At the DFT-HSE06 level, Ba2UMnS6 [Fm-3m] (+0.5% uniaxial strain along [110]) shows a magnetic moment of 0.5 μB/atom.

According to DFT-r2SCAN, LaNi2Cu4 [I4/mmm] has a bandwidth of hyperbolic dispersion of 0.00 eV and a ⟨ε_2^inter⟩ (800–2500 nm) of 48.

At the r2SCAN with HSE06 band edges level, C at the Hf position in monoclinic HfO2 [P21/c] shows a spectral width of the emission at T = 300 K (h⁺ capture, initial q = -2) of 1.00 eV.

Experimentally, InGaP2 (alloy, F-43m) has a band gap of 1.9 eV (295 K). According to evGW0@PBEsol, indium gallium phosphide (InGaP2) [Cm] has a calculated electronic band gap of 1.8 eV.